Crystal  Space group  Case  Method  Volume [A^3/atom]  expt.
monoclinic CaGeP2Se6  P21  -  DFT-r2SCAN  25.8  -
glaserite-type K3ScV2O8  -  -  DFT-r2SCAN  15.2  volume 15.36 Å³/atom (293 K, diffraction)
Rb2MoTeF5  P1  -  r2SCAN+U  23.2  -
trigonal Zr2P2S  P-3m1  -  DFT-PBE  18.9  -
tetragonal AlBAs2  P-4m2  -0.5% uniaxial deformation along [100]  DFT-PBEsol  18.0  -
cubic PaSi3  Fm-3m  NSP calculation  DFT-r2SCAN  17.5  -
monoclinic AlWO4  C2/m  -  r2SCAN+U  9.9  volume 9.78 Å³/atom (diffraction)
orthorhombic WNi2Os  Pmmn  -  DFT-r2SCAN  12.6  -
orthorhombic ScIrAl  Cmcm  -  DFT-r2SCAN  17.1  -
CdZnSe2  P-4m2  at 2 GPa  DFT-PBEsol  24.4  -
LiV2B6  P6/mmm  -  DFT-r2SCAN  8.2  -
hexagonal Ti2Cr2AlN3  P63mc  biaxial ε_∥ = -3%, (0001) plane  DFT-PBE  10.4  -
zincblende boron arsenide  -  at 7.5 gigapascals  DFT-PBEsol  13.0  BAs (F-43m) at ambient pressure: volume 13.63 Å³/atom (diffraction)
tetragonal K2LiAuO2  P4/mmm  -  r2SCAN+rVV10  19.1  -
rhombohedral Li15Mg6Cu15Sb4  R-3m  -  DFT-PBEsol  15.6  -
trigonal Lu2InN3  P-3m1  -  PET-MAD-S 1.6 (machine-learned potential)  12.9  -
titanium nitride (TiN)  -  +2% uniaxial deformation along [111]  DFT-r2SCAN  9.6  unstrained TiN (Fm-3m): volume 9.49 Å³/atom (diffraction)
CsBaInTe3  Cmcm  -  DFT-PBE  47.5  -
SbTeBr  P3m1  -  r2SCAN+rVV10  33.1  -
tetragonal UCoC2  P4/nmm  -  DFT-r2SCAN  10.9  -
BeZnSe2  R3m  +1.5% biaxial strain in the (0001) plane  DFT-PBEsol  20.1  -
rhombohedral Cs2NaRhF6  R-3m  -  r2SCAN+rVV10  16.8  -
triclinic Li11Co2N7  P1  -  DFT-r2SCAN  9.2  -
B2 ruthenium aluminide  Pm-3m  -  PET-OMat-S (machine-learned potential)  13.6  volume 13.39 Å³/atom (diffraction)
Cs2BrCl5  P21/c  -  DFT-HSE06  41.0  -
tetragonal PtAgCu2  I-4m2  -  DFT-PBE  14.5  -
cubic RaBeO2  Fd-3m  -  DFT-r2SCAN  13.4  -
Cs2SnVBr6  Fm-3m  -  r2SCAN+U+rVV10  34.0  -
tetragonal LiAg2F4  I4/mcm  -  DFT-r2SCAN  13.8  -
cuprite (cuprous oxide)  -  biaxial ε_∥ = +1%, (001) plane  PET-OMAD-S (machine-learned potential)  12.6  unstrained Cu2O (Pn-3m): volume 12.96 Å³/atom (diffraction)
trigonal Ga5Al(BO3)6  P-3  -  DFT-r2SCAN  8.5  -
tetragonal Li3AgCl3Br  I4mm  +1% uniaxial deformation along [110]  DFT-PBE  20.5  -